Calculated properties

| crystal | space group | case | functional | remark | result | experiment |
|---|---|---|---|---|---|---|
| epsilon-iron monosilicide | P213 | - | r²SCAN0 | in the listed cell's axes, as a mean over any domains of the calculated P2_1 structure | C11 281 GPa; C12 71.7 GPa; C13 71.7 GPa; C33 281 GPa; C44 124 GPa; C66 124 GPa | C11 346.3 GPa (single crystal, 6.5 K, ultrasonic pulse-echo), C12 112.9 GPa (single crystal, 292.8 K, ultrasonic pulse-echo), C44 125.2 GPa (single crystal, 300 K) |
| La-Ir-Zn compound La2IrZn7 | P-4m2 | - | r2SCAN meta-GGA | - | ε2^inter(0.5 eV) 118; ε2^inter(0.75 eV) 67; ε2^inter(1 eV) 43; ε2^inter(1.25 eV) 31; ε2^inter(1.5 eV) 23; ε2^inter(2 eV) 15 | - |
| hafnium zirconium nickel antimonide (HfZr2Ni4Sb4) | I-42m | at T = 300 K | r2SCAN meta-GGA | - | lattice thermal conductivity κL of an individual 100 nm crystallite along the a axis 4.5 W/m-K; κL ∥ b (within one 100 nm grain) 4.5 W/m-K; intragranular κ_lat along the c axis (grain size 100 nm) 4.6 W/m-K | - |
| CsRbSnSe3 | C2/m | - | r²SCAN+rVV10 | - | magnitude of CQ(Rb) 5.10 MHz; highest-frequency Rb NQR line 2.85 MHz; zz component of the Sn electric-field-gradient tensor in its principal axis system -12.9 ×10²¹ V/m²; EFG asymmetry parameter η at the Sn site 0.82 | - |
| AgMg(110)/CaF2(110) | - | - | r²SCAN+rVV10 | - | interfacial spacing d 2.14 Å | - |
| UGeSe4 | P2/m | - | r²SCAN+rVV10 shifted to the HSE06 gap | - | long-wavelength limit of the optical refractive index n∞ 3.54; ε∞ 12.5; index of refraction at 589 nm 3.62; double refraction at long wavelengths 1.019; double refraction for 589 nm light 0.891; optical absorption edge at 1 μm⁻¹ (direct transitions only) 0.97 eV | - |
| SrGeSeO6 | P312 | - | HSE06 hybrid DFT | - | computed direct gap Eg^dir 4.92 eV; computed band gap in the presence of spin-orbit coupling 4.77 eV | - |
| cubic Y2O3 | Ia-3 | Ca on Y's site next to a vacancy of Y | HSE06 hybrid DFT | Ca_Y–v_Y(-4) may not be converged; shallow levels aren't counted | lowest stable q -4 e | - |
| orthorhombic GeS | Pnma | (101) surface, ending in half a plane of Ge over Ge and S | r²SCAN+rVV10 | - | surface formation energy 0.4 J/m2 | - |
| potassium rhenium chloride (KReCl6) | F-43m | - | r²SCAN+rVV10 | - | unscreened plasma frequency 1.51 eV; root-mean-square Fermi velocity 2.03 ×10⁵ m/s; interconnect figure of merit ρλ 44.7 ×10⁻¹⁶ Ω m²; spin polarization P of the electric current 100 % | - |
| K2NiF4-type Ca2GeO4 | I4/mmm | neutral Ca vacancy, Ca-rich | r2SCAN meta-GGA | Another defect let the crystal relax to a form that is 4 meV per atom lower, so the crystal is unstable at 0 K | defect formation energy 9.1 eV | - |
| Ga2Ir2TaTiLi2 | P-4m2 | - | r2SCAN meta-GGA | - | N(EF) with SOC 0.81 per eV per atom | - |
| platinum silicide (Pt2Si3) | P63/mmc | (10-10) surface plane, film thickness 6.8 Å | r2SCAN meta-GGA | - | workfunction 4.9 eV | - |
| ordered ScTe0.5Se0.5 | R-3m | - | PET-OMAD-S (machine-learned potential) | - | softest optical mode frequency at q = 0 (negative if unstable) 128.5 cm^-1 | - |
| PtGaSb | F-43m | - | r2SCAN meta-GGA | - | CIELAB lightness L* 76; CIE a* -4; yellowness (b*) -6; C*ab 7 | - |
| tungsten trioxide | Pm | - | r²SCAN + SOC | - | valence-band spin splitting 8 meV; spin-orbit-induced spin splitting in the conduction band 100 meV | - |
| ordered In0.2Al0.8P0.6As0.4 | R3m | - | GFN1-xTB (tight binding) | - | mean atomic volume 22 Å3/atom | - |
| MnFeSi4 | P4/mmm | - | r2SCAN meta-GGA | - | net magnetization 0.1 μB per atom | - |
| titanium oxide (Ti3O4) | I4/mmm | (100) surface plane | r2SCAN meta-GGA | - | workfunction 2.4 eV | - |
| HfTaS3Te | P3m1 | - | rev-vdW-DF2 | - | formation enthalpy -1.2 eV/atom | - |
| half-Heusler PtTmSb | - | Tm vacancy (V_Tm), at the chemical potential limit most favorable to the defect | r²SCAN with HSE06 band edges | - | formation energy with the Fermi level at midgap 1.14 eV | - |
| silver copper oxide (AgCu3O2) | R-3m | O vacancy (V_O), at the chemical potential limit most favorable to the defect | r²SCAN with HSE06 band edges | further charges may be stable | formation energy with the Fermi level at midgap 0.77 eV | - |
| lanthanum copper oxide (LaCu7O12) | Im-3 | Cd at the Cu position (Cd_Cu) (6-fold site), 1 out of 14 | optPBE-vdW | - | density of electronic states g(E) within roughly 0.4 eV on either side of the Fermi level 0.448 states/eV per atom | - |
| ordered InBr0.25Cl0.75 | Pmn21 | - | r²SCAN+rVV10 | - | VBM-referenced center of mass of the occupied Cl 3p partial DOS -3.06 eV | - |